Computed values

Within r2SCAN, orthorhombic MgZr₆Fe₂ (Immm) is found to have a mean atomic volume of 20.5 Å^3/atom. KLi2Bi3Se6 (C2/m) was studied in r2SCAN+rVV10, where its Bader volume averaged over K sites equals 18.9 Å³, its Bader volume averaged over Li sites equals 4.4 Å³, its Bader volume averaged over Bi sites equals 24.0 Å³ and its Bader volume averaged over Se sites equals 36.2 Å³. As on Ge's site in Ge8Se7S (P-1) (site 2i at 0.35 0.46 0.12, in the growth that favours it most) was studied in r2SCAN+rVV10 with HSE06 band edges, where its charge-state +1 formation energy (EF at the VB maximum) equals 0.30 eV, its charge-state 0 formation energy (EF at the VB maximum) equals 1.36 eV and its charge-state -1 formation energy (EF at the VB maximum) equals 2.05 eV. Within r2SCAN, GeO2 (Ima2) is found to have a Fröhlich α (electrons) of 2.04, a stabilisation energy of the electron polaron of 141 meV, an effective mass of the electron polaron of 0.76 m0, a Fröhlich polaron coupling constant for holes of 7.63 and an effective LO phonon energy ħω_LO of 67 meV. triclinic PdSe₂S₄Br₂ (P1̄) was studied in r2SCAN+rVV10, where its effective hole mass 27° away from the [11̄1] direction equals 1.8 m0, its effective hole mass 11° away from the [111̄] direction equals 4.1 m0 and its effective hole mass 5° away from the [11̄1̄] direction equals 4.3 m0. Within r2SCAN+U and HSE06, CaCoSi2O6 (C2/c) is found to have a highest longitudinal-optic (LO) polar mode frequency of 1130 cm^-1. A Li-for-Sr substitution (Li_Sr) in orthorhombic perovskite SrZrO₃ (Pnma) was studied in DD-RSH-CAM, where its photoluminescence linewidth at 300 K for recombination of a conduction-band electron with the defect in charge state 0 equals 0.76 eV. In experiments on KGdP4O12 (C2/c), the volume is 13.38 Å³/atom (diffraction). monoclinic KGdP₄O₁₂ (C2/c) was studied in r2SCAN, where its mean atomic volume equals 13.3 Å^3/atom. Within LDA, SnTe2 (P63mc) (+3% uniaxial strain along [0001]) is found to have an electronic density of states near the Fermi level (within about 0.2 eV) of 0.529 states/eV per atom. the tetragonal Sn(110)/fluorite-type DyH₂(111) interface was studied in r2SCAN+rVV10, where its work of separation per unit area equals 1.41 J/m^2, its d_min (film–substrate) equals 2.85 Å and its V_CPD equals 1.61 eV. orthorhombic SrB₅O₇F₃ (Cmc2₁) was studied in r2SCAN, where its G-modulus equals 35.2 GPa, its elastic modulus equals 81.3 GPa, its Poisson's ratio equals 0.16, its ρ equals 2.94 g/cm³, its bulk modulus under hydrostatic loading equals 34.9 GPa and its AU equals 4.9. hexagonal ZrTa₄S₈ (P6₃/mmc) was studied in r2SCAN, where its G-modulus equals 64.6 GPa, its elastic modulus equals 159 GPa, its Poisson's ratio equals 0.23, its ρ equals 7.16 g/cm³, its bulk modulus under hydrostatic loading equals 97.0 GPa and its AU equals 0.21. Within BEEF-vdW, on RPBE's structures, a tetragonal Ta₃Ru₅B₂(100) slab (P4/mbm) is found to have an E_ads(H) from BEEF-vdW of -0.81 eV. monoclinic C₈H₆BrNS₂ (P2₁) was studied in r2SCAN+rVV10, where its Br quadrupolar coupling constant CQ (absolute value) equals 548 MHz and its highest nuclear quadrupole resonance frequency of bromine equals 274 MHz. As measured, Nb3Sn (Pm-3n) has a volume of 18.49 Å³/atom (diffraction). A15 Nb₃Sn was studied in r2SCAN-L, where its mean atomic volume equals 18.7 Å^3/atom. Within MS-B86bl, cubic CoRh₃Si₈ (Pm3̄m) is found to have a formation energy from the elements of -0.45 eV/atom. Within r2SCAN+rVV10, monoclinic La₆SnTe₅ (C2/m) is found to have a K0 of 58 GPa. Within HSE06, CsRbNiH4 (I-4m2) is found to have a conduction-band effective mass of 0.66 m0. monoclinic AuSb₂Se (C2/m) was studied in r2SCAN, where its ρλ along the worst axis equals 8.76 ×10⁻¹⁶ Ω m². monoclinic Au₃Sn₂Bi₂ (C2/m) was studied in r2SCAN+rVV10, where its colour parameter L* equals 89, its CIELAB a* (+ red, − green) equals -1, its yellowness (b*) equals 2 and its C*ab equals 2. the α-Al(100)/rock-salt KF(100) interface, coincidence cell 2 was studied in r2SCAN+rVV10 (remark: this method failed a lab check: work of separation), where its work of separation per unit area equals 0.367 J/m^2. Experimentally, V5Si3 (I4/mcm) has a volume of 13.21 Å³/atom (diffraction). Within r2SCAN, W5Si3-type V₅Si₃ is found to have a mean atomic volume of 12.8 Å^3/atom. antifluorite Mg₂C was studied in r2SCAN+D4, where its lowest zone-center optical phonon frequency (negative if imaginary) equals 384.0 cm^-1, its relative permittivity εr (electronic contribution, averaged over directions) equals 7.713, its directionally averaged long-wavelength refractive index equals 2.777 and its birefringence Δn (ne − no) equals 0.000. orthorhombic NdNiO₃ was studied in HSE06 (remark: 4f levels left out), where its calculated energy gap for one spin direction equals 3.91 eV. Ga2SeS2 (Cc) was studied in r2SCAN, where its E(VB) − E(VB−1) equals 0.24 eV. Within r2SCAN+rVV10, monoclinic ZrSn₂S₄Se₂ (Cm) is found to have a formation energy from the elements of -0.92 eV/atom. LaScFe2O6 (R3) was studied in PBEsol+DMFT, where its largest lasting magnetic moment of any d shell in the paramagnetic regime equals 4.673 Bohr magnetons and its max. instantaneous d moment equals 4.703 Bohr magnetons. R-3m PtTe(0001) on P-4m2 HgCdTe2(001) [zincblende (100)] was studied in r2SCAN+rVV10, where its d_min (film–substrate) equals 3.19 Å and its interfacial dipole equals -0.10 eV. Within r2SCAN+U, cubic Ba₂LaFeO₆ (Fm3̄m) (remark: without LO-TO splitting) is found to have a top zone-centre optical mode of 674 cm^-1. Within r2SCAN, crystalline Os3Pd on amorphous Al2O3 with 2 O/nm² between them (remark: a learned potential made the glass) is found to have a Φm of the separated electrode of 5.649 eV and a work of separation W_sep without relaxation of 1.639 J/m^2. Within HSE06, trigonal GaB₂P₂Sb (P3m1) (at 5 GPa) is found to have a calculated electronic band gap of 0.75 eV. orthorhombic Sr₂AgGa₃ (Pmm2) was studied in r2SCAN, where its principal component of the electric field gradient at the silver site equals 14.8 ×10²¹ V/m² and its EFG asymmetry (Ag) equals 0.64.